Calculations on rhombohedral LaCe2Cu2Al7 (R-3m, No. 166) with r²SCAN yield a plasma frequency of 2.14 eV, a rms Fermi velocity of 2.22 ×10⁵ m/s, a resistivity times mean free path of 28.4 ×10⁻¹⁶ Ω m², a lowest plasma frequency of 2.00 eV, a highest plasma frequency of 2.21 eV and a resistivity times mean free path along best axis of 26.8 ×10⁻¹⁶ Ω m².
Calculations on a tetragonal Mn2CoBe(221) slab (P4_2/mnm, No. 136) with r²SCAN yield a surface energy of 2.10 J/m².
Calculations on orthorhombic NaCdPO4 (Pnma, No. 62) with r²SCAN yield an elastic constant (C11) of 118 GPa, an elastic constant (C12) of 71.6 GPa, an elastic constant (C13) of 63.1 GPa, an elastic constant (C22) of 145 GPa, an elastic constant (C23) of 58.7 GPa and an elastic constant (C33) of 141 GPa.
Calculations on orthorhombic ZnGa2SnN4 (Pmn2_1, No. 31) with r²SCAN yield a net magnetic moment of 0.00 μB per atom.
With r²SCAN+rVV10 with HSE06 band edges, we obtain for interstitial H in MoS2 (P63/mmc) (remark: The perfect crystal gains by a distortion that a defect or a carrier set off in another calculation, so it is probably unstable at 0 K, and these numbers are for the undistorted form) a zero phonon line (hole capture at charge 0) of 1.27 eV, a relaxation energy (hole capture at charge 0) of 0.73 eV, an emission peak if radiative (hole capture at charge 0) of 0.54 eV and an emission width at 300 K (hole capture at charge 0) of 0.49 eV.
With GGA-PBEsol, we obtain for tetragonal MnFeAl4 (P4/mmm, No. 123) a density of states within about 0.2 eV of the Fermi level of 0.381 states/eV per atom, a spin polarisation near the Fermi level of -73.46 %, a shear modulus (Hill average) of 103.0 GPa, a Young's modulus (Hill average) of 252.3 GPa, an elastic constant C11 of 243.3 GPa and an elastic constant C12 of 121.2 GPa.
Experimentally, unstrained MnCo2Ge (Fm-3m) has an ordered moment of 3.25 μB (for Mn, XMCD). Calculations on Heusler MnCo2Ge (+3% biaxial strain parallel to (001), zero out-of-plane strain) with MS-PBEl yield a density of states within about 0.2 eV of the Fermi level of 0.374 states/eV per atom, a mean Fermi velocity of 4.535 10⁵ m/s, a spin polarisation near the Fermi level of 87.99 %, a largest spin moment on one atom of 3.220 μB, an energy relative to the unstrained cell of 25.51 meV/atom and a mean in-plane stress, positive in tension of 11.47 GPa.
Calculations on monoclinic K2BaPb2Te4 (C2/m, No. 12) with GGA-PBEsol yield a formation energy of -0.85 eV per atom.
Calculations on Na2BiInSe4 (P2/m) with SevenNet-0 (machine-learned potential) yield a lowest optical phonon at the zone centre (negative if imaginary) of 44.28 cm⁻¹.
Calculations on orthorhombic Mg3Rh2Ni (Cmmm, No. 65) with HSE yield a calculated band gap of 0.00 eV.
With EV93, we obtain for rhombohedral CaIn2B2O7 (R32, No. 155) (under 2 GPa pressure) a mean electronic relative permittivity of 2.740, a long-wavelength refractive index (mean over directions) of 1.655 and a birefringence (extraordinary less ordinary index) of -0.031.
With r²SCAN+SOC, we obtain for hole transport in cubic ordered Mg0.75Hg0.25Se (P-43m, No. 215) a highest power factor over relaxation time (300 K) of 11 ×10¹⁰ W/(m K² s), a highest power factor over relaxation time (600 K) of 36 ×10¹⁰ W/(m K² s) and a highest power factor over relaxation time (900 K) of 54 ×10¹⁰ W/(m K² s).
With r²SCAN, we obtain for MgNi5Al4 (P4/mmm) a bulk modulus of 149 GPa.
Calculations on trigonal Pt2BiTe (P-3m1, No. 164) with r²SCAN+rVV10 yield a mean Bader charge (Pt) of -0.53 e, a mean Bader charge (Bi) of 0.81 e and a mean Bader charge (Te) of 0.25 e.
With r²SCAN0, we obtain for cubic PrB6 (Pm-3m, No. 221) (remark: 4f levels left out) a calculated band gap of 0.00 eV.
Calculations on LaRuSn2 (Cmcm) with r²SCAN yield a states at the Fermi level per eV per atom of its element (La 5d) of 0.59, a states at the Fermi level per eV per atom of its element (La 4f) of 0.068, a states at the Fermi level per eV per atom of its element (Ru 4d) of 0.69, a states at the Fermi level per eV per atom of its element (Sn 5s) of 0.031 and a states at the Fermi level per eV per atom of its element (Sn 5p) of 0.26.
Calculations on trigonal LiZnInF6 (P321, No. 150) with a hybrid's calculation of manganese's light (HSE06 ΔSCF on r²SCAN+U's structure, scaled to measurement) yield an energy of Mn²⁺'s emission of 2.207 eV.
Experiment gives AlSb (F-43m) a band gap of 1.58 eV (indirect). With G0W0 with spin-orbit coupling, we obtain for B3 AlSb a calculated band gap of 1.79 eV.
With RPA+ on r²SCAN's orbitals, we obtain for Li interstitial migration in bixbyite In2O3 (+1 charge state) (remark: this method missed its lab check) a migration barrier (in all three dimensions) of 0.46 eV.
With OFR2, we obtain for tetragonal SnPb2CGe2 (I-4m2, No. 119) (shear strain of +5.4% between the [001] and [110] directions) a density of states within about 0.2 eV of the Fermi level of 0.263 states/eV per atom, an energy relative to the unstrained cell of 9.344 meV/atom and a shear stress of 1.801 GPa.
With HSE, we obtain for a monoclinic ordered Ba0.5Sr0.25Ca0.25Se(10-1) slab (P2/m, No. 10) (BaCaSe2-terminated, with Se beneath, from the bulk band edges) a surface electron affinity of 2.33 eV.
With HSE, we obtain for a hexagonal Nb4InC2Bi(11-20) slab (P-6m2, No. 187) (slab thickness = 4.9 Å) (remark: doubtful: it includes the strain energy of another functional's geometry) a surface energy of 1.93 J/m².
With r²SCAN with HSE06 band edges, we obtain for the point defect O_i in monoclinic CaBi2O4 (C2/m, No. 12) (growth conditions most conducive to defect formation) a formation energy with Fermi level at valence band top (charge +2) of 0.17 eV, a formation energy with Fermi level at valence band top (charge +1) of 1.18 eV, a formation energy with Fermi level at valence band top (charge 0) of 1.65 eV, a formation energy with Fermi level at valence band top (charge -1) of 3.03 eV and a formation energy with Fermi level at valence band top (charge -2) of 4.52 eV.
Calculations on monoclinic NbFe3Al2 (C2/m, No. 12) with r²SCAN yield an elastic constant (C11) of 271 GPa, an elastic constant (C12) of 56.5 GPa, an elastic constant (C13) of 69.4 GPa, an elastic constant (C22) of 294 GPa, an elastic constant (C23) of 38.3 GPa and an elastic constant (C33) of 226 GPa.
Calculations on Zr2CoRhBi2 (Pm) with r²SCAN yield an elastic constant (C11) of 210 GPa, an elastic constant (C12) of 89.9 GPa, an elastic constant (C13) of 95.1 GPa, an elastic constant (C22) of 209 GPa, an elastic constant (C23) of 94.8 GPa and an elastic constant (C33) of 206 GPa.
With r²SCAN+rVV10, we obtain for C6H4Cl2N2O2 (P21/c) a volume of 11.7 Å³ per atom.
Calculations on tetragonal LaMgPd2Al (P4/nmm, No. 129) with r²SCAN yield a volume of 20.8 Å³ per atom.
Calculations on monoclinic MgZr2F10 (C2/c, No. 15) with r²SCAN yield a hole mass (at 9° from c) of 18 m_e and a hole mass (along b) of 29 m_e.
With r²SCAN, we obtain for TaZn8 (I4/mmm) a reflectance (450 nm) of 60 %, a reflectance (550 nm) of 59 %, a reflectance (633 nm) of 59 % and a reflectance (650 nm) of 60 %.
Calculations on the point defect Ag_Mn in stannite CuMn2InSe4 (sublattice concentration 1/8) with r²SCAN yield a net spin moment of the cell of 4 μB and a largest spin moment on one atom of 4.372 μB.
With HSE, we obtain for orthorhombic Li2NiH5 (Cmcm, No. 63) a calculated least direct gap of 1.43 eV.
Calculations on tetragonal SrPbSn2O6 (I-42m, No. 121) ((100) in-plane biaxial strain of +3%) with r²SCAN yield a mean electron effective mass of 0.40 electron masses.